SnVF$_{4}$ (#15) was studied in r²SCAN+U, where its energy separation to the next valence band of the same spin equals 0.04 eV.

Zr$_{4}$In$_{5}$Ga$_{2}$ (#10) was studied in r2SCAN meta-GGA, where its Zr 4d electron count per atom (filled states) equals 3.2, its E$_{F}$-referenced center of mass of the occupied Zr 4d partial DOS equals -2.08 eV, its In 5s electron count per atom (filled states) equals 1.0, its E$_{F}$-referenced center of mass of the occupied In 5s partial DOS equals -6.23 eV, its In 5p electron count per atom (filled states) equals 2.1 and its E$_{F}$-referenced center of mass of the occupied In 5p partial DOS equals -3.23 eV.

G-phase Ti$_{6}$Co$_{7}$Al$_{16}$ was studied in r2SCAN meta-GGA, where its formation energy from the elements equals -0.49 eV/atom.

Y$_{8}$C$_{3}$O$_{2}$ (#12) was studied in r2SCAN meta-GGA, where its Drude plasma frequency equals 2.57 eV, its root-mean-square Fermi velocity equals 3.21 ×10⁵ m/s, its ρλ equals 24.5 ×10⁻¹⁶ Ω m², its minimum unscreened plasma frequency equals 2.02 eV, its maximum Drude plasma frequency equals 2.85 eV and its ρ × λ (best axis) equals 20.2 ×10⁻¹⁶ Ω m².

Within HSE06 hybrid DFT, ordered Ga$_{0.5}$Al$_{0.5}$As$_{0.5}$Sb$_{0.5}$ (010) (#25) (14.6 Å thick) is found to have a specific surface energy of 0.62 J/m2.

Within revPBE+D3, B2 TiCo (Pm-3m) is found to have an effective isotropic shear modulus μ of 76.5 GPa, an effective isotropic Young modulus Y of 201 GPa, an isotropic Poisson's ratio of 0.317, an elastic stiffness constant C$_{11}$ of 277 GPa, an elastic stiffness constant C$_{12}$ of 136 GPa and an elastic stiffness constant C$_{13}$ of 136 GPa. Experimentally, TiCo (Pm-3m) has a shear modulus of 54 GPa, a Young's modulus of 143 GPa, a C11 of 203 GPa (rectangular parallelepiped resonance) and a C12 of 129 GPa (rectangular parallelepiped resonance).

LaPd3P2 (C2/m) was studied in r2SCAN meta-GGA, where its mean atoms-in-molecules (AIM) basin volume for La equals 20.2 Å3, its mean atoms-in-molecules (AIM) basin volume for Pd equals 16.7 Å3 and its mean atoms-in-molecules (AIM) basin volume for P equals 16.8 Å3.

LaPd$_{5}$Al$_{2}$ (#139) was studied in HSE06 hybrid DFT, where its density of states within about 0.2 eV of the Fermi energy equals 0.244 states/eV per atom.

Sn-119 Mossbauer data on Sr$_{2}$Au$_{4}$InSn$_{3}$ (#115) was studied in r2SCAN meta-GGA, where its mean isomer shift δ with respect to CaSnO$_{3}$ or SnO$_{2}$ equals 1.92 mm/s.

Au4Ge4BiSb3 (P3m1) was studied in HSE06 hybrid DFT, where its density of states within about 0.4 eV of the Fermi energy equals 0.395 states/eV per atom and its enthalpy of mixing ΔH$_{mix}$ from the P3m1 end members AuGeBi and AuGeSb equals 4.174 meV atom⁻¹.

Within r²SCAN+rVV10, the face-centered cubic Rh(100)/α-B$_{6}$O(01$\bar{1}$2) interface, fit 2 is found to have a minimum distance across the interface d$_{min}$ of 2.06 angstrom and an interface dipole of 0.0231 eV.

Within r2SCAN meta-GGA, monoclinic potassium holmium tungstate is found to have an elastic stiffness C44 of 63.1 GPa, an elastic stiffness C55 of 60.1 GPa, an elastic stiffness C66 of 35.2 GPa, an elastic stiffness C15 of -4.2 GPa, an elastic stiffness C25 of 10.9 GPa and an elastic stiffness C35 of 22.0 GPa.

CuIn$_{2}$AsSe$_{2}$ (#119) was studied in r²SCANh, where its magnetic moment equals 0.00 Bohr magnetons per atom.

BaMo$_{3}$(BO$_{3}$)$_{4}$ (#5) was studied in HSE06 hybrid DFT, where its magnitude of the largest Mo magnetic moment within atomic spheres equals 1.66 μ_B.

Within r²SCAN+U, Ni$_{6}$O$_{7}$ (#2) is found to have a magnetic moment of 0.00 Bohr magnetons per atom.

Within r2SCAN meta-GGA, Mn$_{2}$Cu (#139) is found to have a shear modulus G of 61.5 GPa and a modulus of elasticity of 155 GPa.